DFT results

Crystal	Space group	Case	Method	Remark	Sommerfeld coefficient γ [mJ/(mol K²)]	measured
2H-NbS2	P63/mmc	+1% uniaxial strain along [11-20]	PBEsol+DMFT	-	7.887	NbS2 (P63/mmc): Sommerfeld coefficient 18.39 mJ/(mol K²) (below 10 K, from the heat capacity, on a polycrystal)
hexagonal Sn₃NiRh₂La₃ (101̄0)	P6̄2m	19.4-Å-thick slab	PBEsol+DMFT	-	15.309	-
tetragonal SnVZr	P4/nmm	-	PBEsol+DMFT	-	4.992	-
tetragonal Pb₂Mo	I4/mcm	-	PBEsol+DMFT	-	5.868	-
rhombohedral Cu₃PtCo₃	R3m	-	PBEsol+DMFT	-	134.47	-
trigonal GaNi₄Zr₂Sb	P3̄m1	[11̄00] axis strained uniaxially by -1%	PBEsol+DMFT	-	11.992	-
trigonal AlMoN₂	P3m1	-	PBEsol+DMFT	-	9.636	-
trigonal Mo₂WS₂Te₄	P3m1	[112̄0] axis strained uniaxially by -1%	PBEsol+DMFT	-	1.359	-
orthorhombic Ag₄NiRh	Pmmm	-	PBEsol+DMFT	-	21.618	-
Nb3C4	Immm	-	PBEsol+DMFT	-	8.778	-
MgVN2	R-3m	(11-20) surface, 8.7 Å film	PBEsol+DMFT	-	12.376	-
CrB-type VB	Cmcm	[100] axis strained uniaxially by -0.75%	PBEsol+DMFT	-	1.786	-
cubic CoTa	Pm3̄m	-2% isotropic strain within the (001) plane	PBEsol+DMFT	not the ground state	12.338	-
tetragonal AgCoBa₂N	P4/mmm	-	PBEsol+DMFT	-	25.105	-
V2Mo3	R-3m	-	PBEsol+DMFT	-	8.730	-
tetragonal MnN	I4/m	-	PBEsol+DMFT	-	5.200	-